Computed values

Calculations on Cu$_2$TaO$_4$ [Cc, #9] with r²SCAN+rVV10 yield a largest local moment of 0.59 μ_B, a μ_0M_s of 0.02 T, a spin polarization ratio at the Fermi energy (absolute value) of 27 % and a lowest energy among non-FM spin configurations, referenced to FM of -28 meV per magnetic atom.
Calculations on HAlTeO5 [C2/c] with DSH yield a computed E$_g$^dir of 5.737 eV.
With r²SCAN, at 300 K with vibrations, we obtain for CaSi2O5 [P-1] a r2SCAN volume at room temperature including vibrational effects of 10.45 A^3/atom. Experimentally, CaSi2O5 (C2/c) has a volume of 10.00 Å³/atom (diffraction).
With r²SCAN+D3, we obtain for tetragonal Ni$_3$P a local spin moment on Ni of 0.00 μ_B.
With HSE06 + SOC, we obtain for PtGeSe$_3$ [C2/m, #12] a thermopower of the undoped material at 900 K assuming DOS-proportional scattering of -635 μV/K.
With DFT (r2SCAN), we obtain for ZnInGaO4 [R3m] a κ$_L$ along a at room temperature (BTE, r2SCAN) of 25.31 W/(m K), a lattice thermal conductivity along the b axis at room temperature (BTE, r2SCAN) of 25.31 W/(m K), a c-axis phonon thermal conductivity κ$_{ph}$ at room temperature (Boltzmann transport equation, r²SCAN meta-GGA) of 16.74 W/(m K), a cutoff MFP giving half of the total lattice thermal conductivity at room temperature by the BTE with the r2SCAN meta-GGA of 135.3 nm, a directionally averaged lattice thermal conductivity κ$_l$ at room temperature for a monoisotopic composition (Peierls–Boltzmann equation, r2SCAN) of 22.94 W/(m K) and a Γ$_{4ph}$/Γ$_{total}$ of heat-carrying phonons at room temperature (r2SCAN, BTE) of 6.0 %.
With DFT (r2SCAN), we obtain for Nb$_3$CrMn$_2$ [P4/mmm, #123] an average Bader charge of Nb of 0.60 e, an average Bader charge of Cr of -0.34 e and an average Bader charge of Mn of -0.74 e.
Calculations on FeRu$_5$Al$_4$ [P4/mmm, #123] with DFT (r2SCAN) yield a G-modulus of 120 GPa, a modulus of elasticity of 305 GPa, a Poisson's coefficient ν of 0.27, a ρ of 8.42 g cm⁻³, a K of 224 GPa and a universal elastic anisotropy (A$_U$) of 0.25.
With DFT (r2SCAN), we obtain for Nb4WRh [P2/m] a bulk modulus B$_0$ of 216 GPa.
With hybrid DFT (HSE06), we obtain for CaMg$_2$CrSe$_4$ [Fmmm, #69] (remark: not the ground state) a volume of 21.7 A^3/atom.
With DFT (r2SCAN), we obtain for Mg$_3$Al$_2$B$_{10}$ [P6/mmm, #191] a bulk modulus B$_0$ of 173 GPa.
With DFT (r2SCAN), we obtain for Ba$_3$MgIr$_2$O$_9$ [P-3m1, #164] (for T = 600 K) (remark: metallic, and in good metals electrons carry most of the heat; the lattice part leaves out scattering by electrons, so may be too high) an a-axis lattice thermal conductivity of 3.2 W/(m K), a lattice thermal conductivity along the b axis of 3.2 W/(m K) and a lattice thermal conductivity κ$_l$ in the c direction of 2.8 W/(m K).
Calculations on NiTiO$_3$ [Pnma, #62] with hybrid DFT (HSE06) yield a highest spin moment of any atom of 1.726 μ_B. Experimentally, NiTiO3 (R-3) has an ordered moment of 2.25 μB (powder, for Ni, neutron diffraction).
With DFT (r2SCAN), we obtain for Ti$_2$Ni$_4$Ga$_3$ [C2/m, #12] an average QTAIM atomic volume of Ti of 9.9 Å3, an average QTAIM atomic volume of Ni of 13.8 Å3 and an average QTAIM atomic volume of Ga of 14.1 Å3.
With DFT (r2SCAN), we obtain for Ni$_2$RhPt$_5$ [Pbam, #55] a m(Ni) of 1.02 μ_B and a m(Rh) of 0.54 μ_B.
With r²SCAN+rVV10, we obtain for TaV2Se6 [C2/m] a shortest V–Se distance of 2.43 Å and a shortest Ta–Se distance of 2.56 Å.
With r²SCAN+rVV10, we obtain for ML GaSe contacted by CuZn (110) an unrelaxed work of separation W$_{sep}$ of 0.339 J m⁻², a vertical distance between the monolayer and the surface of 3.169 Å, a WF of the contact of 4.833 eV and a sheet-induced vacuum level shift of -0.533 eV.
Calculations on ZnBe$_3$Te$_4$ [P-43m, #215] with Boltzmann equation in r²SCAN+rVV10 yield a proportion of κ$_L$ due to wave-like phonon tunnelling at room temperature (Boltzmann equation, r2SCAN) of 1.00 %, a κ$_L$,max/κ$_L$,min at room temperature (r2SCAN, BTE) of 1.00, a vdW-corrected r2SCAN phonon thermal conductivity κ$_{ph}$ in the direction of poorest heat conduction at room temperature of 26.1 W/(m K), a mean phonon Γ/ω at room temperature (r2SCAN BTE) of 0.40 % and an average κ$_L$ at room temperature (BTE, r2SCAN) of 26.14 W/(m K).
With HSEsol, we obtain for MgIn$_4$Se$_7$ [P2$_1$, #4] a net magnetic moment μ of 0.00 Bohr magnetons per atom.
Calculations on ordered BaPt$_2$Sn$_{1.5}$Ge$_{0.5}$ [P-4m2, #115] with DFT (r2SCAN) yield a spectral extent of optical hyperbolicity of 0.00 eV and an interband ε$_2$ averaged over 800–2500 nm of 38.
Calculations on ordered Hf$_{1.5}$Zr$_{0.5}$Co [Pmc2$_1$, #26] with DFT (r2SCAN) yield a N(E$_F$) with SOC of 0.76 per eV per atom and a SOC-corrected cohesive energy of 5.71 eV atom⁻¹.
With DFT (r2SCAN), we obtain for KLi4NbO5 [P-1] a wavenumber of the highest-lying longitudinal polar phonon of 816 1/cm.
Calculations on Sc$_2$Au$_2$Bi [P4/mbm, #127] with DFT (r2SCAN) yield a N(E$_F$) with SOC of 0.59 per eV per atom.
With r²SCAN+U shifted to the HSE06 gap, we obtain for Co$_2$(SeO$_3$)F$_2$ [Pnma, #62] a photon energy at which the direct absorption coefficient reaches 1 μm⁻¹ of 4.94 eV, a computed absorption onset energy minus bandgap of 0.09 eV, a photon energy at which the direct absorption coefficient reaches 10 μm⁻¹ of 5.82 eV, a direct-transition absorption coefficient α(589 nm) of 0.00 per μm and a maximum theoretical PV efficiency for a 0.5-micrometer-thick absorber (direct absorption only) of 0.0 %.